First-principles data

triclinic C15H30InN3O3S3 (#2) was studied in HSE12, where its calculated energy gap equals 5.3 eV.
Within r2SCAN+rVV10, Pt2SnBi2 (P21/m) is found to have a bare Drude plasma energy of 4.22 eV, a minimum unscreened plasma energy over polarizations of 3.27 eV, a lowest volume plasmon energy Ep of 15.24 eV, a plasmonic figure of merit −ε′/ε″ at 633 nm of 0.28, a solar energy absorption of an opaque layer of 37 % and a luminous transmittance T_lum for a 10 nm thin film of 23 %.
Within DFT (r2SCAN), monoclinic As4 Ni3 Pd1 Ti1 Zr2 (#6) is found to have an EFG tensor eigenvalue Vzz for Ti of -3.65 ×10²¹ V/m², a ηQ(Ti) of 0.83, a magnitude of CQ(Ti) of 21.8 MHz and a highest NQR transition frequency for Ti of 4.33 MHz.
Within DFT (r2SCAN), monoclinic Ca8 Pd2 Sn1 (#12) is found to have a bare Drude plasma energy of 2.42 eV, a minimum unscreened plasma energy over polarizations of 1.97 eV, a lowest volume plasmon energy Ep of 9.65 eV, a plasmonic figure of merit −ε′/ε″ at 633 nm of 0.53, a solar energy absorption of an opaque layer of 42 % and a luminous transmittance T_lum for a 10 nm thin film of 43 %.
The Te_i⁰ defect in tetragonal Hg4 Se1 Te4 Zn1 (#82) (30-atom cell, μi = μi(pure element)) was studied in r2SCAN+SOC (remark: doubtful: it includes the strain energy of another functional's geometry), where its defect formation energy equals 1.6 eV.
Within r2SCAN and r2SCAN+rVV10, orthorhombic B1 N1 (#42) is found to have an electronic part of the relative permittivity (εel) of 3.85, an ionic permittivity of 1.32, a refr. index of 1.96, an optical birefringence of 0.500, a sub-gap reflectivity R of 0.106 and an optical polarizability of 2.07 Å³ per formula unit. As measured, B1 N1 (cubic) has an electronic permittivity of 4.5 (polycrystal, 298 K, hot-pressed compact of crystallites, infrared reflectivity oscillator analysis). As measured, B1 N1 (hexagonal layered (hBN), P63/mmc) has a size of the birefringence of 0.9 (single crystal, at 250 nm, optically negative, imaging spectroscopic ellipsometry). As measured, B1 N1 (zincblende, F-43m) has a refractive index of 2.117 (nominally at 540-590 nm).
tetragonal Al2 Ir2 Sc1 (#127) was studied in DFT (r2SCAN), where its EFG tensor eigenvalue Vzz for Sc equals 3.01 ×10²¹ V/m², its ηQ(Sc) equals 0.00, its magnitude of CQ(Sc) equals 16.0 MHz, its highest NQR transition frequency for Sc equals 3.43 MHz, its EFG tensor eigenvalue Vzz for Al equals -1.28 ×10²¹ V/m² and its ηQ(Al) equals 0.33.
N-type carriers in monoclinic Ca1 F8 O2 V2 (#12) was studied in HSE06 + spin-orbit coupling (remark: The electrons are so heavy that they may hop rather than move in bands, which the calculation assumes), where its highest power factor normalised by the relaxation time at 300 K equals 7.1 ×10¹⁰ W/(m K² s), its highest power factor normalised by the relaxation time at 600 K equals 5.7 ×10¹⁰ W/(m K² s) and its highest power factor normalised by the relaxation time at 900 K equals 4.2 ×10¹⁰ W/(m K² s).
N-type carriers in rhombohedral Be1 S4 Zn3 (#160) was studied in r2SCAN + spin-orbit coupling, where its Seebeck coefficient (1e+18 cm⁻³ doping, 900 K) equals -504 uV/K, its Seebeck coefficient (1e+19 cm⁻³ doping, 900 K) equals -315 uV/K and its Seebeck coefficient (1e+20 cm⁻³ doping, 900 K) equals -180 uV/K.
ScSbO3 (R-3) was studied in hybrid DFT (HSE06), where its calculated direct gap Eg^dir equals 4.92 eV.
Within PBEsol+DMFT at 600 K with a fixed double counting, orthorhombic Fe3 Ni1 (#65) is found to have a DMFT magnetic-ion character of the band-edge states (lesser of the two edge values, 0 if there is no gap or a broad band defines it) of 0.00 % and a mean persistent Fe moment (DMFT) of 1.97 Bohr magnetons.
Within r2SCAN+U, triclinic Fe9 O16 Ti3 (#2) is found to have an energy above hull (E_hull) of 10 meV per atom and a crystal density of 4.84 g cm⁻³.
A two-dimensional structure of Br1 Lu1 O1 (2L, θ = 180°, Br atop O) was studied in r2SCAN+D3(BJ), where its binding energy per unit area between the two layers equals 0.251 J/m^2.
La4AsO2 (C2/m) was studied in r2SCAN+rVV10, where its crystal density equals 6.46 g cm⁻³, its cohesive energy per atom equals 5.82 eV/atom and its total density of states (TDOS) at EF equals 0.46 per eV per atom.
cubic K2 La1 O6 Pu1 (#225) was studied in DFT (r2SCAN), where its mean atomic volume equals 17 Å³ per atom.
Within r2SCAN+rVV10 with HSE06 band edges, P vacancy in Rb6InP3S14 (C2/c) (site 4e at 0 0.94 0.25) (remark: further charges may be stable) is found to have a ZPL energy for electron capture by the 0 charge state of 1.21 eV, a structural relaxation energy after a defect of charge 0 captures an electron of 0.73 eV, an avg. phonon energy (e⁻ capture at q = 0) of 33 meV, a S (Huang–Rhys, lower bound) for e⁻ capture at q = 0 of 22.1 and a classical barrier for electron capture by multiphonon emission at a center of charge 0 of 0.08 eV.